Q: What does r²SCAN+U give for Ag₂CrO₂(PO₄) (C2/m, no. 12)?
A: The effective density of states for holes at room temperature is 5.6e+19 cm^-3, the ΔE to next VB (same spin) is 0.32 eV and the E_VBM − E_VBM(opposite spin) is 0.43 eV.

Experiment gives InGaO3 (P63/mmc) a volume of 11.42 Å³/atom (diffraction).
Task: estimate the HSE result for hexagonal InGaO3 (P63/mmc).
Answer: V/N 11 Å3/atom

In experiments on MgSO4 (Cmcm), the field gradient asymmetry is 0.91 (for S, by solid-state NMR).
Q: What does r²SCAN give for magnesium sulphate (Pmn2₁, no. 31)?
A: The main component Vzz of the EFG tensor at Mg is -1.03 ×10²¹ V/m², the EFG asymmetry (Mg) is 0.80, the magnitude of the Mg quadrupole coupling constant is 4.96 MHz, the maximum magnesium nuclear quadrupole resonance (NQR) frequency is 1.36 MHz, the main component Vzz of the EFG tensor at S is -2.62 ×10²¹ V/m² and the EFG asymmetry (S) is 0.01.

Task: estimate the r²SCAN with HSE06 band edges result for a Se antisite on the Cd site in CdZn₃Se₄ (P4̄3m, no. 215) (remark: further charges may be stable).
Answer: zero-phonon energy for electron capture at a centre of charge +1 1.44 eV, reorganization energy for electron capture by the q = +1 defect 0.55 eV, avg. phonon energy (e⁻ capture at q = +1) 21 meV, configuration-coordinate crossing-point barrier for electron capture by the +1 charge state 0.35 eV, PL peak position for radiative electron capture by the +1 charge state 0.88 eV and spectral width of the emission at room temperature (e⁻ capture, initial q = +1) 0.41 eV